Computed values

PBEsol gives hexagonal molybdenum monophosphide (at 4 GPa) a lowest ω_opt(Γ) (< 0 if imaginary) of 420.8 1/cm, a basal-plane ρe-ph at 300 K of 10.85 μΩ·cm, a phonon contribution to the c-axis resistivity at 300 K of 7.852 μΩ·cm, an electron-phonon interaction constant lambda of 0.262 and a mean free path of electrons at 300 K of 11.79 nm. PBEsol gives tetragonal LuVS4 (I4_1/amd) a lowest ω_opt(Γ) (< 0 if imaginary) of -47.15 1/cm. Measurements on unstrained CdTe (F-43m) find a thermal conductivity of 7.5 W/(m K) (300 K). Measurements on unstrained CdTe (zincblende, F-43m) find a thermal conductivity of 0.0628 W/(cm K), or 6.28 W/(m K) (approximate). PBEsol gives zinc-blende CdTe (F-43m) (+1% biaxial strain in the (001) plane) a lowest ω_opt(Γ) (< 0 if imaginary) of 139.0 1/cm, an isotropic average of the lattice thermal conductivity tensor at 300 K of 6.433 W/mK, a κL perpendicular to c at 300 K of 6.451 W/mK, a c-axis lattice thermal conductivity at 300 K of 6.396 W/mK and a mean κ_lat of the monoisotopic crystal at T = 300 K of 6.582 W/mK. MACE-MPA-0 (machine-learned potential) gives a sheet of GaTe a lowest ω_opt(Γ) (< 0 if imaginary) of 44.71 1/cm. LDA predicts that Nowotny–Juza lithium zinc nitride (at 5 GPa) has a lowest ω_opt(Γ) (< 0 if imaginary) of 378.7 1/cm. PBEsol gives Ag2Ga3 (P-3m1) a lowest ω_opt(Γ) (< 0 if imaginary) of 54.55 1/cm. MACE-MPA-0 (machine-learned potential) gives AlB2-type NbB2 (P6/mmm) (-0.5% uniaxial strain along [0001]) a lowest ω_opt(Γ) (< 0 if imaginary) of 357.2 1/cm. GFN1-xTB (tight binding) gives In2PAs (I-42d) a lowest ω_opt(Γ) (< 0 if imaginary) of 32.15 1/cm. LDA gives Pb2CdSTe2 (P-3m1) a lowest ω_opt(Γ) (< 0 if imaginary) of 50.31 1/cm. PET-OMAD-S (machine-learned potential) predicts that Rb2PtC2 (P-3m1) (on the lattice of Cs2PtC2) has a lowest ω_opt(Γ) (< 0 if imaginary) of 26.14 1/cm. PET-OMat-S+D3(BJ) (machine-learned potential) predicts that cubic beryllium molybdate (BeMoO4) (F-43m) has a lowest ω_opt(Γ) (< 0 if imaginary) of 14.55 1/cm. PBEsol predicts that fluorite-type niobium dihydride (+2.4% uniaxial strain along [001]) has a lowest ω_opt(Γ) (< 0 if imaginary) of 1098 1/cm, a basal-plane ρe-ph at 300 K of 12.69 μΩ·cm, a phonon contribution to the c-axis resistivity at 300 K of 10.78 μΩ·cm, an electron-phonon interaction constant lambda of 0.406 and a mean free path of electrons at 300 K of 7.182 nm. In experiments on ZrO2 (tetragonal, P42/nmc), the refractive index is 2.05 (film, visible region, approximate). In experiments on unstrained ZrO2 (phase not stated), the size of the birefringence is 0.07. In experiments on unstrained ZrO2 (tetragonal, P42/nmc), the electronic permittivity is 4.9 (orientation average). PBE gives tetragonal zirconium(IV) oxide (+3.6% biaxial strain in the (001) plane, other dimensions held) a lowest ω_opt(Γ) (< 0 if imaginary) of -69.76 1/cm, an average electronic part of the relative permittivity of 5.555, a directionally averaged long-wavelength refractive index of 2.357 and a birefringence (ne − no) of -0.249. When unstrained PbTiO3 (P4mm) is measured, the thermal conductivity is 2 W/(m K) (single crystal). PBEsol predicts that tetragonal PbTiO3 (P4mm) (-0.8% biaxial strain in the (001) plane) has a lowest ω_opt(Γ) (< 0 if imaginary) of 97.17 1/cm, an isotropic average of the lattice thermal conductivity tensor at 300 K of 5.267 W/mK, a κL perpendicular to c at 300 K of 6.193 W/mK, a c-axis lattice thermal conductivity at 300 K of 3.416 W/mK and a mean κ_lat of the monoisotopic crystal at T = 300 K of 5.278 W/mK. PBE gives orthorhombic MoAg (Pmma) a lowest ω_opt(Γ) (< 0 if imaginary) of -110.9 1/cm. PET-OMat-S (machine-learned potential) predicts that tetragonal In2AlSb3 (I-4m2) (+0.5% biaxial strain in the (001) plane) has a lowest ω_opt(Γ) (< 0 if imaginary) of 38.07 1/cm. PBEsol gives rhombohedral AlBAs2 (R3m) a lowest ω_opt(Γ) (< 0 if imaginary) of 84.56 1/cm, an isotropic average of the lattice thermal conductivity tensor at 300 K of 56.23 W/mK, a κL perpendicular to c at 300 K of 60.66 W/mK and a mean κ_lat of the monoisotopic crystal at T = 300 K of 56.77 W/mK. Experimentally, KN3 (I4/mcm) has an electronic permittivity of 2.3 and a size of the birefringence of 0.14 (at 589 nm, approximate value). PBEsol predicts that rhombohedral potassium azide (KN3) (R-3m) has a lowest ω_opt(Γ) (< 0 if imaginary) of 128.9 1/cm, an average electronic part of the relative permittivity of 2.232, a directionally averaged long-wavelength refractive index of 1.494 and a birefringence (ne − no) of 0.384. GFN1-xTB (tight binding) predicts that white tin (elemental tin) (+1.6% biaxial strain in the (001) plane) has a lowest ω_opt(Γ) (< 0 if imaginary) of -54.20 1/cm. PBEsol gives rhombohedral Mg2AsI (R3m) a lowest ω_opt(Γ) (< 0 if imaginary) of 39.83 1/cm. PBE+rVV10L gives fluorite-type cobalt disilicide (-0.75% uniaxial strain along [001]) a lowest ω_opt(Γ) (< 0 if imaginary) of 327.3 1/cm. PBEsol gives rhombohedral Y2ScInN4 (R-3m) a lowest ω_opt(Γ) (< 0 if imaginary) of 93.37 1/cm, an isotropic average of the lattice thermal conductivity tensor at 300 K of 8.315 W/mK, a κL perpendicular to c at 300 K of 9.593 W/mK, a c-axis lattice thermal conductivity at 300 K of 5.760 W/mK and a mean κ_lat of the monoisotopic crystal at T = 300 K of 8.319 W/mK. EAM (force field) gives tetragonal PtAl4 (I4/mmm) a lowest ω_opt(Γ) (< 0 if imaginary) of 83.61 1/cm. LDA predicts that alpha-germanium(II) telluride (R3m) (+2% biaxial strain in the (11-20) plane) has a lowest ω_opt(Γ) (< 0 if imaginary) of 73.52 1/cm.